CeTi2O6 (C2/m): theory against experiment

Heat capacity at 300 K
- experiment: 173 J/(mol K) (heat capacity, 298.15 K, adiabatic calorimetry)
- calculated, a learned potential, quasi-harmonic to first order, at constant pressure, on a structure that the potential relaxed and DFT didn't: 171.9 J/(K mol CeTi2O6)